First-principles data

| crystal | space group | system | method | remark | result | lab value |
|---|---|---|---|---|---|---|
| amorphous Si$_{3}$N$_{4}$ | - | titanium-on-silicon substitution, E$_{F}$ pinned at the VBM, reservoirs: ω-Ti and elemental Si, site-averaged | DFT (r2SCAN) | the same calculation in HSE06 failed its lab check in oxides; a learned potential made the glass | defect formation energy E$_{f}$ in the +1 charge state -0.92 eV; defect formation energy E$_{f}$ in the 0 charge state -1.13 eV; defect formation energy E$_{f}$ in the -1 charge state 1.34 eV; defect formation energy E$_{f}$ in the -2 charge state 3.81 eV | - |
| tetragonal GaMnMgO$_{4}$ | #91 | - | r2SCAN+U | - | average Bader volume per Mg atom 4.4 Å³; average Bader volume per Mn atom 7.7 Å³; average Bader volume per Ga atom 8.9 Å³; average Bader volume per O atom 12.9 Å³ | - |
| orthorhombic NiErSi | #62 | - | DFT (r2SCAN) | - | volume per atom 16.4 Å³/atom | - |
| monoclinic V$_{2}$MnAg$_{2}$Te$_{6}$ | #12 | - | r2SCAN+rVV10 | - | ρλ product along the least favorable axis 102 ×10⁻¹⁶ Ω m²; spin polarization P of the electric current -26 % | - |
| L12-ordered Pt$_{3}$Co | - | - | LAK | - | magnetization M 0.88 Bohr magnetons per atom | saturation moment per atom = 0.61 μB |
| rhombohedral KHBr$_{2}$ | #166 | ε_[1$\bar{1}$00] = -2.4%, uniaxial | HSE06+BSE | - | electron–hole binding energy of the lowest direct excitonic state 1.241 eV; photon energy of the first optically allowed exciton resonance 4.385 eV; n(589 nm) with excitonic effects 1.797 | - |
| orthorhombic Al$_{2}$Ga$_{2}$NiY | #63 | - | DFT (r2SCAN) | - | elastic constant C$_{44}$ 49.1 GPa; elastic constant C$_{55}$ 80.9 GPa; elastic constant C$_{66}$ 63.4 GPa | - |
| triclinic Mg$_{2}$Cu$_{2}$Li$_{2}$PH$_{4}$Br$_{9}$ | #1 | - | r2SCAN+U, scaled to measurement | - | photoluminescence (PL) emission energy of divalent manganese from r2SCAN with a Hubbard U correction 2.35 eV | - |
| tetragonal BiLa$_{4}$S$_{7}$ | #115 | - | DFT (PBEsol) | - | calculated energy gap 0.00 eV | - |
| hexagonal InAuTi | #194 | - | DFT (r2SCAN) | - | magnitude of e²qQ/h at the In site 90.2 MHz; highest-frequency In NQR line 15.0 MHz | - |
| orthorhombic CdPd$_{2}$Pt$_{2}$ | #71 | - | hybrid DFT (HSE06) | - | volume per atom 15.8 Å³/atom | - |
| cubic CrWVTi | #216 | - | DFT (r2SCAN) | - | DOS at the Fermi level (SOC included) 0.89 per eV per atom; cohesive energy including spin-orbit coupling 5.03 eV/atom | - |
| monoclinic Bi$_{4}$PbS$_{7}$ | #8 | - | r2SCAN+rVV10 | - | density 6.733 g/cm3; mean NN distance 2.759 angstrom; lattice constant a 13.80 angstrom; unit-cell parameter b 4.008 angstrom; unit-cell edge length c 11.63 angstrom; lattice angle β of the conventional cell 103.5 degrees | Bi4PbS7 (cannizzarite (bonchevite)): density = 6.8 g/cm³ (micromethod) |
| hexagonal InRhPr | #189 | - | DFT (r2SCAN) | - | temperature coefficient of resistance (TCR) at 300 K 0.34 % per K; electrical resistivity at 77 K 15 μΩ-cm; 8 nm wire resistivity at 300 K along the best of three axes 56 μΩ-cm; 300 K current-weighted mean free path of conduction electrons 2.9 nm; Drude relaxation time at 300 K 6.0 fs; Wiedemann–Franz estimate of κ$_{e}$ at T = 300 K 10 W/(m·K) | - |
| orthorhombic VMg$_{2}$O$_{3}$ | #70 | - | Boltzmann equation in r2SCAN+U | - | mean relative phonon linewidth at 300 K (BTE, r2SCAN+U) 0.64 % | - |
| BaTiO3 | C2/c | - | DFT (r2SCAN) | - | Ba root mean square displacement (1D RMSD) at 298 K 0.097 angstrom; Ti root mean square displacement (1D RMSD) at 298 K 0.080 angstrom; O root mean square displacement (1D RMSD) at 298 K 0.108 angstrom | - |
| triclinic Bi$_{4}$Cs$_{6}$O$_{9}$ | #2 | - | r2SCAN shifted to the HSE06 gap | - | long-wavelength index of refraction 1.93; high-frequency relative permittivity 3.71; index of refraction at 589 nm 1.99; birefringence in the long-wavelength limit 0.056; 589 nm birefringence 0.067; Abbe number 18 | - |
| triclinic C$_{13}$H$_{14}$ClN$_{3}$O$_{3}$ | #2 | - | r2SCAN+rVV10 | - | hole effective mass at 10 degrees from the crystallographic a direction 16 m₀; effective mass of holes at 6° to the ac-plane normal 47 m₀ | - |
| tetragonal ordered Zr$_{0.5}$Ti$_{1.5}$Ru | #123 | - | DFT (r2SCAN) | - | average interband contribution to Im(ε) in the 800–2500 nm range 40 | - |
| monoclinic Li$_{3}$TeO$_{4}$H | #11 | conduction electrons | HSE06+SOC | - | peak thermoelectric power factor per relaxation time at 300 K 12 ×10¹⁰ W/(m K² s); peak thermoelectric power factor per relaxation time at 600 K 24 ×10¹⁰ W/(m K² s); peak thermoelectric power factor per relaxation time at 900 K 35 ×10¹⁰ W/(m K² s) | - |
| triclinic Pd$_{13}$Ni$_{2}$ | #2 | - | DFT (r2SCAN) | - | density of states at the Fermi level 1.05 per eV per atom | - |
| ZnMnIn2O6 | R3 | - | r2SCAN+U | - | spontaneous polarization 85.5 μC cm⁻²; barrier height for polarisation switching, upper bound 82.4 meV/atom; polar double-well depth (upper bound) 54.9 meV/atom; upper bound on the ideal switching field 49.5 MV/cm; nonpolar reference energy per atom above the polar state 54.9 meV/atom | - |
| hexagonal Al$_{9}$Co$_{2}$Sr | #191 | - | DFT (r2SCAN) | - | absorption cross section per unit volume of a small sphere in water from 400 to 700 nm 9.8 μm²/μm³; absorption cross section per unit volume of a small sphere in water from 700 to 1350 nm 2.7 μm²/μm³ | - |
| Be on Ge(110) | - | - | r2SCAN with HSE06 band edges | - | electron injection barrier 0.34 eV; hole injection barrier 0.32 eV | - |
| tetragonal In$_{3}$CuBa | #107 | - | DFT (r2SCAN) | - | temperature coefficient of resistance (TCR) at 300 K 0.34 % per K; electrical resistivity at 77 K 3.3 μΩ-cm; 8 nm wire resistivity at 300 K along the best of three axes 30 μΩ-cm; 300 K current-weighted mean free path of conduction electrons 10 nm; Drude relaxation time at 300 K 11 fs; Wiedemann–Franz estimate of κ$_{e}$ at T = 300 K 47 W/(m·K) | - |
| cubic Cu$_{4}$SO$_{4}$Te | #198 | - | MS2 | - | volume per atom 13.5 Å³/atom | - |
| Co2IrPt3 | Cmmm | - | DFT (r2SCAN) | - | average Bader volume per Co atom 10.0 Å³; average Bader volume per Ir atom 15.1 Å³; average Bader volume per Pt atom 16.1 Å³ | - |
| monoclinic Cr$_{2}$Y$_{2}$C$_{3}$ | #12 | - | DFT (PBEsol) | - | volume per atom 13.1 Å³/atom | - |
| trigonal VPaI$_{6}$ | #162 | - | r2SCAN+U+rVV10 | - | VB effective density of states at 300 K 8e+20 cm^-3; energy offset ΔE to the next same-spin valence band 1.01 eV; separation of the valence-band edges of the two spin channels 1.30 eV | - |
| orthorhombic MoBi$_{2}$O$_{6}$ | #41 | - | hybrid DFT (HSE06) | - | calculated energy gap 3.52 eV | MoBi2O6 (orthorhombic Aurivillius, Pca21): band gap = 2.54 eV (powder, UV-vis diffuse reflectance) |
| cubic SnRh$_{3}$H | #221 | - | DFT (r2SCAN) | - | real part of the dielectric function at 633 nm 3.3; ε$_{2}$ at 633 nm 40 | - |
| BaPd(010)/Si(110) stack | - | - | r2SCAN+rVV10 with HSE06 band edges | this method failed a lab check: a barrier's change between two metals on one substrate | electron injection barrier 0.65 eV; hole injection barrier 0.46 eV | - |